First-principles data

formula & symmetry & case & method & remark & result & lab value \\
\hline
interfacial O interstitial, NiGe(010) on Ge(001) & - & 1.55×10¹⁴/cm² & HSE & another sort of site lies lower; an idealized interface; the same calculation in r2SCAN failed its lab check & electron barrier 0.59 eV; hole barrier 0.16 eV & - \\
MnIn2Zr2Se6 & C2/m, #12 & - & r2SCAN+rVV10 & - & theoretical least direct gap 0.31 eV & - \\
AuGeTe & P21/c & - & r2SCAN+rVV10 & - & mean interband ε2 from 800 to 2500 nm 31 & - \\
SiP & R-3m & at 4.5 GPa & rev-vdW-DF2 & - & volume 18.6 Å³ per atom & SiP (Cmc21) at ambient pressure: volume = 20.64 Å³/atom (293 K, diffraction) \\
Ru2Ge3 & Pbcn & Si on Ge's site, site 8d at 0.17 0.07 0.59, in the growth that favours it most & r2SCAN with HSE06 band edges & - & formation energy with Fermi level in mid gap 0.04 eV & - \\
SnPtS3Se & Cm, #8 & free-standing 2D crystal, number of layers: 2 & r2SCAN+D3(BJ) & - & cleavage energy 0.36 J/m² & - \\
La2OSe2 & P21/c, #14 & - & r²SCAN & - & gap slope with pressure -9.7 meV/GPa; theoretical gap slope with log volume 0.70 eV; theoretical least direct gap slope with log volume 0.22 eV; hydrostatic bulk modulus 72.2 GPa & - \\
KPrTe2 & R-3m, #166 & - & HSE & 4f levels left out & theoretical band gap 1.87 eV & - \\
Sr0.5Pb0.5SnO3/KNbO3 heterojunction, coherently strained to (001)-oriented KNbO3 & - & - & a dielectric-dependent hybrid + SOC & - & hole barrier from the first layer into the second 0.521 eV; theoretical first layer's gap 3.367 eV; theoretical second layer's gap 2.889 eV & - \\
LaYPd5Ge2 & P4/mmm, #123 & - & r²SCAN & - & theoretical band gap 0.00 eV & - \\
CsSbH2Cl8 & P-1, #2 & native antimony interstitial & r2SCAN+rVV10 with HSE06 band edges & further charges may be stable & emission width at 300 K (hole capture at charge 0) 0.47 eV & - \\
TmWO4Br & P-1 & - & r2SCAN shifted to the HSE06 gap & - & refractive index at long wavelengths 1.96; electronic permittivity 3.85; refractive index at 589 nm 2.01; birefringence at long wavelengths 0.096; birefringence at 589 nm 0.105; Abbe number 31 & - \\
K2SrCdSb2 & Pmc21, #26 & hole transport & HSE06 + SOC & - & highest power factor over relaxation time (300 K) 3.7 ×10¹⁰ W/(m K² s); highest power factor over relaxation time (600 K) 10 ×10¹⁰ W/(m K² s); highest power factor over relaxation time (900 K) 16 ×10¹⁰ W/(m K² s) & - \\
Cu2CdGeTe2S2 & C2, #5 & - & Boltzmann equation in r2SCAN & - & share of the lattice thermal conductivity that is tunnelling between modes at 300 K by the Boltzmann equation in r2SCAN 2.06 %; ratio of the lattice thermal conductivity in r2SCAN at 300 K in the best direction to that in the worst 1.13; lattice thermal conductivity in r2SCAN at 300 K in the worst direction 3.46 W/(m K); mean width of the phonons, as a share of their frequency, in r2SCAN at 300 K 2.3 %; mean lattice thermal conductivity at 300 K by the Boltzmann equation in r2SCAN 3.74 W/(m K) & - \\
Ba3Pd2Zn9 & Immm, #71 & - & r²SCAN & - & mean Bader charge (Ba) 1.18 e; mean Bader charge (Pd) -0.71 e; mean Bader charge (Zn) -0.24 e & - \\
W4Nb7Mo & I4/mmm, #139 & - & SevenNet-l3i5 (machine-learned potential) & - & formation energy -0.09 eV per atom & - \\
SrMg2Zn3 & Cmcm, #63 & - & r²SCAN & - & theoretical band gap 0.00 eV & - \\
Li2Mn3O7 & P-1, #2 & - & HSE & - & sizes of the largest moments within atomic spheres (Mn) 2.61 μB & - \\
InGa3Se4 & P63mc, #186 & sulfur incorporated on the selenium sublattice (site 4 of 4), sublattice concentration 1/24 & HSEsol+SOC & - & theoretical widest gap near the Fermi level 1.421 eV; theoretical gap between filled and empty levels 1.421 eV & - \\
Mg14CdZnO16 & P4/mmm, #123 & - & r²SCAN & - & bulk modulus 166 GPa & - \\
BaGaAl & Cm, #8 & - & r²SCAN & - & permittivity at 633 nm (ε1) 5.3; permittivity at 633 nm (ε2) 16 & - \\
Ni2Pd11InTe4 & P4/mmm, #123 & - & GGA-PBEsol & - & shear modulus 37 GPa; Young's modulus 101 GPa & - \\
Ca2ZnSi & Amm2, #38 & - & optB88-vdW & - & formation energy -0.45 eV per atom & - \\
RbK2TiBr6 & P1 & - & r2SCAN+U+rVV10 & - & volume 35.8 Å³ per atom & - \\